Calculated properties

orthorhombic AgCNS in Pnnm, -3% biaxial strain in the (001) plane, other dimensions held
functional: HSE
calculated band gap: 3.54 eV
measured: AgCNS (C2/c): band gap = 3.4 eV (powder, nanostructure, diffuse reflectance)

cubic Ba2 O6 Pt1 Zr1 in Fm-3m, cubic
functional: r2SCAN shifted to the HSE06 gap
refractive index at long wavelengths: 2.22
electronic permittivity: 4.92
refractive index at 589 nm: 2.28
Abbe number: 26
onset of direct absorption at 1 per μm: 3.77 eV
calculated onset above band gap: 0.45 eV

hexagonal Cu2 Ga2 Hf1 Zr1 in P-6m2, hexagonal
functional: r²SCAN
electrons per atom (filled shells, Ga 4s): 1.2
band centre from the Fermi level (filled shells, Ga 4s): -6.92 eV
electrons per atom (filled shells, Ga 4p): 2.6
band centre from the Fermi level (filled shells, Ga 4p): -2.73 eV

orthorhombic dysprosium orthogallate (DyGaO3) in Pnma, orthorhombic
functional: r²SCAN
bulk modulus: 205 GPa